Task: estimate the r2SCAN+DMFT at 600 K, paramagnetic result for SrIr2O6 (P-31m).
Answer: DMFT mass enhancement 1/Z 1.47, Sommerfeld parameter γ per f.u. in dynamical mean-field theory (DMFT) 46.4 mJ/(mol K²), instantaneous on-site magnetic moment m_inst (DMFT) 1.551 Bohr magnetons, long-time μ_loc (DMFT) 0.55 Bohr magnetons and band gap of the paramagnetic state from DMFT 0.0 eV

Q: What does r²SCAN give for Ru2O5 (C2/m, monoclinic)?
A: The DOS within ~0.2 eV of E_F is 0.353 states/eV per atom.

Q: What does r²SCAN give for the Sb/AlP(110) metal-semiconductor junction?
A: The γ_int is 0.77 J m⁻².

Task: estimate the r2SCAN+rVV10 result for Pu3InRb3S8 (R-3m, rhombohedral).
Answer: magnetization 0.38 T and spin polarization ratio at the Fermi level 100 %

Q: What does r2SCAN+rVV10 give for N2H8CrO4 (C2/m, monoclinic)?
A: The electron effective mass m_e* at 5° from a is 2.7 m_0, the electron effective mass m_e* along the b direction is 4.1 m_0 and the m_e* (5° from c*) is 5.0 m_0.

Task: estimate the r²SCAN result for a random alloy of Cr3Ge0.75Ir0.25 (Pm-3n).
Answer: E_mix -6.5 meV per atom, regular-solution coefficient of the mixing energy -0.138 eV per shared site, crystal density 8.10 g cm⁻³ and relative volume of mixing ΔV_mix/V_Vegard 3.1 %

Q: What does r²SCAN give for InYb2LiGe2 (Pnma, orthorhombic)?
A: The EFG V_zz (Li) is 0.02 ×10²¹ V/m², the EFG V_zz (In) is 0.54 ×10²¹ V/m², the quadrupole asymmetry parameter for indium is 0.58, the In quadrupolar coupling constant C_Q (absolute value) is 10.1 MHz and the frequency of the uppermost In NQR line is 1.64 MHz.

Task: estimate the r2SCAN + spin-orbit coupling result for Cd2HgTe3 (Cc, monoclinic) (remark: The undoped crystal's own electrons and holes change the coefficient by 10 μV/K or more up to 10¹⁸ per cm³ at 600 K and up to 10¹⁹ at 900 K, and the second set's often at heavier doping and lower temperature too. Those values, of which some even have their sign reversed, hang on the gap, and on giving electrons and holes the same relaxation time. r2SCAN usually makes a gap too narrow. HSE06 gives these bands a gap of 0.72 eV).
Answer: thermopower S at room temperature (undoped, direction of third-highest electrical conductivity) -508 uV/K, thermopower S at 600 K (undoped, direction of third-highest electrical conductivity) -247 uV/K and thermopower S at 900 K (undoped, direction of third-highest electrical conductivity) -164 uV/K

Q: What does r2SCAN+rVV10 give for Zr2O3(CO3) (C2/m)?
A: The crystal density is 4.20 g cm⁻³, the energy above the convex hull of competing phases is 123 meV per atom and the E_coh is 6.96 eV/atom.

Q: What does r2SCAN+U give for a neutral O vacancy (V_O) in Sr6YMnB6O18 (P-1, triclinic) (2i, frac. coords. 0.43 0.23 0.5, μ_O at the O-rich limit)?
A: The net moment change is 2 Bohr magnetons.

Task: estimate the HSE06 result for Rb2PoBr6 (I4/m, tetragonal).
Answer: calculated E_g^dir 3.55 eV, calculated E_g (with SOC) 2.34 eV and calculated direct band gap with SOC 2.71 eV

Q: What does a dielectric-dependent hybrid + spin-orbit coupling give for the La0.5Bi0.5Al0.75Sc0.25O3/BaTiO3 heterojunction on SrTiO3(001) (remark: this method failed a lab check: barrier for electrons)?
A: The conduction band offset ΔE_c (positive if lower in La0.5Bi0.5Al0.75Sc0.25O3) is -1.187 eV.

Task: estimate the r²SCAN result for CoK2FrO2 (I4/mmm, tetragonal).
Answer: mean combined spin moment of each Co atom and the polarization it induces 2 Bohr magnetons

Task: estimate the r²SCAN result for AgLa2Si3 (Imm2, orthorhombic) (remark: metallic, and in good metals electrons carry most of the heat).
Answer: B/G 1.62, P-wave velocity V_P 5.21 km/s, shear wave velocity 3.03 km/s, average sound velocity 3.36 km/s, T_D 354 K and glass limit of κ_lat 0.79 W/m-K

Q: What does r²SCAN give for RhSc3N (Cmcm, orthorhombic)?
A: The ⟨V_Bader⟩(Sc) is 11.7 Å3, the ⟨V_Bader⟩(Rh) is 30.8 Å3 and the ⟨V_Bader⟩(N) is 14.6 Å3.

Q: What does r²SCAN give for geikielite (MgTiO3) (R-3)?
A: The modulus of elasticity in shear is 95.1 GPa, the tensile modulus is 242 GPa, the Poisson ratio (ν) is 0.27, the crystal density is 3.90 g cm⁻³, the bulk modulus B is 177 GPa and the A^U is 0.24.
Measurements on it find a density of 3.976 g/cm³ (geikielite, single crystal, natural mineral, may contain a little Fe, specific gravity) and a bulk modulus of 161 GPa (single crystal, high-pressure single-crystal X-ray diffraction).